crystal	space group	system	expt.	functional	atomic volume [Å3/atom]
Mg₃Si₄O₁₀F₂	P-1, no. 2	-	-	r²SCAN	12
Ta3.75V1.25Ge3	I4/mcm	random alloy	-	r²SCAN	16
SrSiTeO₆	P312, no. 149	-	-	r²SCAN	13
C₁₂H₂₄Cl₂CuMn₂N₄O₈	P-1, no. 2	-	-	r2SCAN+rVV10	10
C₆H₄N₂Se	P2₁/c, no. 14	-	volume = 12.63 Å³/atom (291 K, diffraction)	HSE06+D3(BJ)	12
Al₄ScSb₅	I-4, no. 82	-	-	HSE	31
ordered Ti₀.₂₅Hf₀.₇₅B	Pmm2, no. 25	-	-	r²SCAN	12
YCaSrKTe₄	P2/m, no. 10	-	-	r2SCAN+rVV10	35
Tl₂H₂I₃Br	Fmm2, no. 42	+0.5% equibiaxial strain in (001)	-	GGA-PBEsol	31
Ag₂NaF₃	Pmmn, no. 59	-	-	r²SCAN	14
Ca₂VO₆	P2₁/c, no. 14	-	-	r2SCAN+U	14
GaPtNi	P6₃/mmc, no. 194	-	-	r²SCAN	13
BaPbTc2O8	C2/m	-	-	r²SCAN	16
AgBrCl₆	P-1, no. 2	-	-	r2SCAN+rVV10	25
Ta₂ZnN₄	Fd-3m, no. 227	-	-	r²SCAN	12
Sc2C	P63/mmc	-	-	r²SCAN	18
C₂₀H₃₈N₂O₈	P-1, no. 2	-	-	r2SCAN+rVV10	8
Y2FeAu	P4/mmm	+1.5% biaxial strain in the (001) plane	-	WC	21
InRuI6	C2	-	-	r2SCAN+rVV10	36
OsRe₂	P6₃/mmc, no. 194	-	-	optB86b-vdW	15
RuW₄V₅	P4/mmm, no. 123	-	-	r²SCAN	14
CoLaSi₃	I4mm, no. 107	-	-	r²SCAN	17
SrCa3Pu2N6	C2/m	-	-	r²SCAN	15
Tc₃GaCu₃YO₁₂	R-3, no. 148	-	-	r2SCAN+U	10